Computed values

Compound & Symmetry & System & lab value & Theory & Remark & Electronic heat capacity coefficient γ [mJ/(mol K²)] \\
\hline
Ni5LiP & P4/mmm & +3% uniaxial strain along [110] & - & PBEsol+DMFT & - & 30.359 \\
Mo1 S5 Te1 V2 & P3m1 & - & - & PBEsol+DMFT & - & 36.459 \\
Co2Ag3Cu2 & C2/m & - & - & PBEsol+DMFT & - & 133.70 \\
Cu9 Se8 & Fm-3m & - & - & PBEsol+DMFT & - & 31.45 \\
Al1 Cu1 Ni1 Zr1 & P-6m2 & - & - & PBEsol+DMFT & doubtful: differences from other cells or methods may come from unequal k-meshes, smearings or other settings & 8.128 \\
Ni5 Si1(001) slab & Pmmn & 9.8 Å film & - & PBEsol+DMFT & - & 35.526 \\
S1 Ti2 & P6$_3$/mmc & on the lattice of Hf2S & - & PBEsol+DMFT & - & 7.620 \\
Br5 Cs2 I1 Mo1 & I4mm & -2.25% biaxial strain in the (001) plane, other dimensions held & - & PBEsol+DMFT & - & 102.42 \\
VPd7 & Fm-3m & - & - & PBEsol+DMFT & - & 31.744 \\
Ag1 Ga2 Pd6 & Fmmm & - & - & PBEsol+DMFT & - & 6.318 \\
As2 Ni2 Sr1 & I4/mmm & +3% biaxial strain in the (100) plane & As2 Ni2 Sr1 (I4/mmm): Sommerfeld coefficient 8.7 mJ/(mol K²) (from 0.7 to 3 K, from the heat capacity, on a single crystal) & PBEsol+DMFT & - & 8.085 \\
Nb$_2$AlC MAX phase & P6$_3$/mmc & +3.6% shear strain between [1-100] and [11-20] & unstrained Nb2AlC (MAX phase, P63/mmc): Sommerfeld coefficient 6 mJ/(mol K²) (low-temperature heat capacity) & PBEsol+DMFT & - & 4.532 \\
Co4 Ga2 Sc1 Ta1 & P-6m2 & - & - & PBEsol+DMFT & - & 34.720 \\
BaNiGe3 & I4mm & on the lattice of BaPtGe3 & - & PBEsol+DMFT & - & 5.390 \\
Ge1 Mn1 V1 W1 & F-43m & - & - & PBEsol+DMFT & not the ground state & 14.844 \\
Ge1 Nb3 & Pm-3m & - & Ge1 Nb3 (amorphous): Sommerfeld coefficient 4 ×10⁻⁴ k_B/K per atom (low-temperature specific heat) & PBEsol+DMFT & - & 9.128 \\